First-principles data

We ran r²SCAN with HSE06 band edges on N on the O site in double perovskite MoZnSr₂O₆ in I4/m, no. 87 (at (0, 0, 0.26) on a 4e lattice site) and found that its ε(+3/+2) − Ev is 1.19 eV and its Ec − ε(+3/+2) is 2.45 eV. When the In(3d5/2) photoemission peak of InAgTe₂ in I4̄2d, no. 122 is calculated with HSE06 hybrid DFT, the binding energy EB (E_VBM = 0) is 441.76 eV. When C₃H₄CuN₃S in P2₁/c, no. 14 is calculated with r²SCAN+rVV10 shifted to the HSE06 gap, the refractive index extrapolated to infinite wavelength is 1.98, the ion-clamped dielectric constant is 3.93, the refractive index n (λ = 589 nm) is 2.05, the double refraction at long wavelengths is 0.226, the 589 nm birefringence is 0.249 and the Abbe number (νd) is 19. We ran r2SCAN meta-GGA on AlAu₆Y in C2/m, no. 12 and found that its ΔEf is -0.5 eV per atom. We ran r²SCAN+SOC on Ag₂SrBaSe₂F₂ in P4mm, no. 99 and found that its thermopower S (undoped, a direction, 900 K) is -373 μV K⁻¹ and its thermoelectric power of the undoped crystal parallel to the c axis at 900 K is -944 μV K⁻¹. We ran r²SCAN with HSE06 band edges on Al on the Si site in ZnCu₂SiSe₄ in Pmn2₁, no. 31 and found that its ε(0/−1) − Ev is 0.07 eV and its Ec − ε(0/−1) is 1.60 eV. We ran r2SCAN meta-GGA on SrBa₂Ge₁₂O₂₇ in C2, no. 5 and found that its stiffness coefficient c44 is 46.1 GPa, its stiffness coefficient c55 is 52.2 GPa, its stiffness coefficient c66 is 40.7 GPa, its stiffness coefficient c15 is -4.2 GPa, its stiffness coefficient c25 is 2.4 GPa and its stiffness coefficient c35 is -0.2 GPa. When Ni₃Ba in P6₃/mmc, no. 194 is calculated with r2SCAN meta-GGA, the magnetic moment per atom is 0.0 μB/atom. When GaNb₆Sb in Pm3̄, no. 200 is calculated with r2SCAN meta-GGA, the Sb 5s PDOS per atom integrated over occupied states is 1.3, the Sb 5s-band center vs. EF (occupied states) is -10.68 eV, the Sb 5p PDOS per atom integrated over occupied states is 3.3 and the Sb 5p-band center vs. EF (occupied states) is -4.22 eV. When Ca2Pt4CuAs3 in P-4m2 is calculated with r2SCAN meta-GGA, the N(EF) with SOC is 0.43 per eV per atom. When ScRuGa in P-62m is calculated with r2SCAN meta-GGA, the interband ε2 at 3 eV is 17 and the interband ε2 at 5 eV is 11. When IrCoLa in C2/m, no. 12 is calculated with r2SCAN meta-GGA, the Ir 5d PDOS per atom integrated over occupied states is 8.0 and the Ir 5d-band center vs. EF (occupied states) is -2.72 eV. We ran r2SCAN meta-GGA on GaPt₅ in Cmmm, no. 65 and found that its stiffness coefficient c11 is 308 GPa, its stiffness coefficient c12 is 215 GPa, its stiffness coefficient c13 is 225 GPa, its stiffness coefficient c22 is 317 GPa, its stiffness coefficient c23 is 215 GPa and its stiffness coefficient c33 is 310 GPa. We ran r²SCAN+U on GaMnYO₅ in Pbam, no. 55 (at a temperature of 600 K) and found that its κL is 5.5 W/m·K, its lattice thermal conductivity κl in the absence of isotopic disorder is 5.5 W/m·K, its lattice thermal conductivity including grain-boundary scattering (100 nm grains) is 4.1 W/m·K, its thermal diffusivity due to phonons is 1.6 mm²/s, its CV is 3.48 MJ/(m³ K) and its heat-capacity-weighted mean anharmonic linewidth relative to frequency (%) is 3.1. When CsBiNb2O7 in Pmc21 is calculated with r2SCAN meta-GGA, the bulk modulus divided by modulus of rigidity is 1.59, the longitudinal sound velocity is 4.32 km s⁻¹, the transverse elastic wave velocity vt is 2.53 km s⁻¹, the average sound velocity is 2.80 km s⁻¹, the characteristic Debye temperature Θ is 334 K and the κL,min is 0.84 W/m·K. When an O self-interstitial in Pb₆B₁₀O₂₁ in P1̄, no. 2 is calculated with r²SCAN with HSE06 band edges (remark: further charges may be stable), the no. of unpaired e⁻ (charge +2) is 0.00, the no. of unpaired e⁻ (charge 0) is 0.00, the no. of unpaired e⁻ (charge -1) is 1 and the no. of unpaired e⁻ (charge -2) is 0.00. When Pd₆NbTa in P6̄m2, no. 187 is calculated with DFT (PBEsol), the compression modulus is 231 GPa. We ran r2SCAN meta-GGA on Ti₇LaO₁₂ in Im3̄, no. 204 and found that its magnetic moment per atom is 0.3 μB/atom. We ran r²SCAN+DMFT at 600 K with a fixed double counting, paramagnetic on Mo₂Ti₃Si₃ in Amm2, no. 38 and found that its gap in the paramagnetic DMFT spectral function is 0.0 eV, its effective mass enhancement from dynamical mean-field theory is 1.16, its coefficient of the T-linear electronic heat capacity per formula unit in DMFT is 18.4 mJ/(mol K²), its largest single-axis instantaneous local moment from dynamical mean-field theory is 1.76 μB and its largest screened local moment along one axis from paramagnetic DMFT is 0.18 μB. When Cu₃AgRu₂ in Amm2, no. 38 (pressure: 6 GPa) is calculated with HSE06 hybrid DFT, the D(E) averaged from about 0.2 eV below to about 0.2 eV above EF is 0.645 states/eV per atom. When Zn₅Pt₂La in Immm, no. 71 is calculated with r2SCAN meta-GGA, the interband ε2 at 3 eV is 7.9 and the interband ε2 at 5 eV is 5.7. When AgNbSi₂ in P4/nmm, no. 129 is calculated with HSE06 hybrid DFT, the atomic volume is 15 Å³/atom. When O on the N site in c-BN (growth conditions most conducive to defect formation) is calculated with r²SCAN with HSE06 band edges (remark: further charges may be stable), the formation energy (EF = Eg/2) is 1.33 eV. Experiment gives ZnTe (F-43m) a volume of 28.22 Å³/atom (diffraction). When zinc-blende ZnTe is calculated with PET-OMat-S (machine-learned potential), the atomic volume is 30 Å³/atom.